DFT results

[r2SCAN] Zn3(PO4)2 [P21/c, No. 14]: lattice thermal conductivity along a at 300 K by the Boltzmann equation in r2SCAN = 2.54 W/(m K), lattice thermal conductivity along b at 300 K by the Boltzmann equation in r2SCAN = 2.48 W/(m K), lattice thermal conductivity along c at 300 K by the Boltzmann equation in r2SCAN = 2.03 W/(m K), free path beyond which half of the heat is carried at 300 K by the Boltzmann equation in r2SCAN = 16.1 nm, mean lattice thermal conductivity with one isotope of each element at 300 K by the Boltzmann equation in r2SCAN = 2.36 W/(m K), share of the heat-carrying phonons' scattering that is by four-phonon collisions at 300 K by the Boltzmann equation in r2SCAN = 8.0 %
[r2SCAN] BiNbO4 [P-1, No. 2]: lattice thermal conductivity along a at 300 K by the Boltzmann equation in r2SCAN = 2.02 W/(m K), lattice thermal conductivity along b at 300 K by the Boltzmann equation in r2SCAN = 1.93 W/(m K), lattice thermal conductivity along c at 300 K by the Boltzmann equation in r2SCAN = 1.71 W/(m K), free path beyond which half of the heat is carried at 300 K by the Boltzmann equation in r2SCAN = 13.9 nm, mean lattice thermal conductivity with one isotope of each element at 300 K by the Boltzmann equation in r2SCAN = 1.88 W/(m K), share of the heat-carrying phonons' scattering that is by four-phonon collisions at 300 K by the Boltzmann equation in r2SCAN = 11.9 %
[r2SCAN] La6WO12 [R-3, No. 148]: lattice thermal conductivity along a at 300 K by the Boltzmann equation in r2SCAN = 3.25 W/(m K), lattice thermal conductivity along b at 300 K by the Boltzmann equation in r2SCAN = 3.25 W/(m K), lattice thermal conductivity along c at 300 K by the Boltzmann equation in r2SCAN = 4.01 W/(m K), free path beyond which half of the heat is carried at 300 K by the Boltzmann equation in r2SCAN = 31.1 nm, mean lattice thermal conductivity with one isotope of each element at 300 K by the Boltzmann equation in r2SCAN = 3.51 W/(m K), share of the heat-carrying phonons' scattering that is by four-phonon collisions at 300 K by the Boltzmann equation in r2SCAN = 5.4 %
[r2SCAN+rVV10] ordered Hg0.25Cd0.75Se [I-42m, No. 121]: lattice thermal conductivity along a at 300 K by the Boltzmann equation in r2SCAN = 1.07 W/(m K), lattice thermal conductivity along b at 300 K by the Boltzmann equation in r2SCAN = 1.07 W/(m K), lattice thermal conductivity along c at 300 K by the Boltzmann equation in r2SCAN = 1.10 W/(m K), free path beyond which half of the heat is carried at 300 K by the Boltzmann equation in r2SCAN = 8.8 nm, mean lattice thermal conductivity with one isotope of each element at 300 K by the Boltzmann equation in r2SCAN = 1.09 W/(m K), share of the heat-carrying phonons' scattering that is by four-phonon collisions in r2SCAN with dispersion forces at 300 K = 43 %
[r2SCAN+rVV10] defect chalcopyrite CdIn2Te4: lattice thermal conductivity along a at 300 K by the Boltzmann equation in r2SCAN = 2.57 W/(m K), lattice thermal conductivity along b at 300 K by the Boltzmann equation in r2SCAN = 2.57 W/(m K), lattice thermal conductivity along c at 300 K by the Boltzmann equation in r2SCAN = 2.84 W/(m K), free path beyond which half of the heat is carried at 300 K by the Boltzmann equation in r2SCAN = 54.7 nm, mean lattice thermal conductivity with one isotope of each element at 300 K by the Boltzmann equation in r2SCAN = 2.69 W/(m K), share of the heat-carrying phonons' scattering that is by four-phonon collisions at 300 K by the Boltzmann equation in r2SCAN = 13.2 %; vs observed: thermal conductivity 1.2 W/(m K) (300 K)
[r2SCAN+rVV10] ScGeTe4 [Cmc21, No. 36] (remark: without scattering by electrons; metallic, and in good metals electrons carry most of the heat; the lattice part leaves out scattering by electrons, so may be too high): lattice thermal conductivity along a at 300 K by the Boltzmann equation in r2SCAN = 3.77 W/(m K), lattice thermal conductivity along b at 300 K by the Boltzmann equation in r2SCAN = 0.61 W/(m K), lattice thermal conductivity along c at 300 K by the Boltzmann equation in r2SCAN = 1.20 W/(m K), mean lattice thermal conductivity with one isotope of each element at 300 K by the Boltzmann equation in r2SCAN = 1.90 W/(m K), lattice thermal conductivity in its best direction at 300 K by the Boltzmann equation in r2SCAN = 3.77 W/(m K)
[r2SCAN] Cd2ZnSe2S [Cmc21]: lattice thermal conductivity along a at 300 K by the Boltzmann equation in r2SCAN = 5.18 W/(m K), lattice thermal conductivity along b at 300 K by the Boltzmann equation in r2SCAN = 5.65 W/(m K), lattice thermal conductivity along c at 300 K by the Boltzmann equation in r2SCAN = 5.68 W/(m K), free path beyond which half of the heat is carried at 300 K by the Boltzmann equation in r2SCAN = 250.0 nm, mean lattice thermal conductivity with one isotope of each element at 300 K by the Boltzmann equation in r2SCAN = 5.59 W/(m K), share of the heat-carrying phonons' scattering that is by four-phonon collisions at 300 K by the Boltzmann equation in r2SCAN = 19.5 %
[r2SCAN] HfSnO4 [P21/c, No. 14]: lattice thermal conductivity along a at 300 K by the Boltzmann equation in r2SCAN = 11.15 W/(m K), lattice thermal conductivity along b at 300 K by the Boltzmann equation in r2SCAN = 12.39 W/(m K), lattice thermal conductivity along c at 300 K by the Boltzmann equation in r2SCAN = 9.40 W/(m K), free path beyond which half of the heat is carried at 300 K by the Boltzmann equation in r2SCAN = 76.4 nm, mean lattice thermal conductivity with one isotope of each element at 300 K by the Boltzmann equation in r2SCAN = 11.09 W/(m K), share of the heat-carrying phonons' scattering that is by four-phonon collisions at 300 K by the Boltzmann equation in r2SCAN = 2.7 %
[r2SCAN+rVV10] wurtzite CdSe: lattice thermal conductivity along a at 300 K by the Boltzmann equation in r2SCAN = 5.11 W/(m K), lattice thermal conductivity along b at 300 K by the Boltzmann equation in r2SCAN = 5.11 W/(m K), lattice thermal conductivity along c at 300 K by the Boltzmann equation in r2SCAN = 5.73 W/(m K), free path beyond which half of the heat is carried at 300 K by the Boltzmann equation in r2SCAN = 73.7 nm, mean lattice thermal conductivity with one isotope of each element at 300 K by the Boltzmann equation in r2SCAN = 5.42 W/(m K), share of the heat-carrying phonons' scattering that is by four-phonon collisions at 300 K by the Boltzmann equation in r2SCAN = 44.6 %; vs observed: thermal conductivity 6.2 W/(m K) (hexagonal, point group 6mm, single crystal, in the basal plane, 293 K), thermal conductivity 6.9 W/(m K) (hexagonal, single crystal, along c, undoped)
[r2SCAN] CaV2O6 [C2/m, No. 12]: lattice thermal conductivity along a at 300 K by the Boltzmann equation in r2SCAN = 2.06 W/(m K), lattice thermal conductivity along b at 300 K by the Boltzmann equation in r2SCAN = 6.88 W/(m K), lattice thermal conductivity along c at 300 K by the Boltzmann equation in r2SCAN = 3.41 W/(m K), free path beyond which half of the heat is carried at 300 K by the Boltzmann equation in r2SCAN = 6.7 nm, mean lattice thermal conductivity with one isotope of each element at 300 K by the Boltzmann equation in r2SCAN = 4.06 W/(m K), share of the heat-carrying phonons' scattering that is by four-phonon collisions at 300 K by the Boltzmann equation in r2SCAN = 21.8 %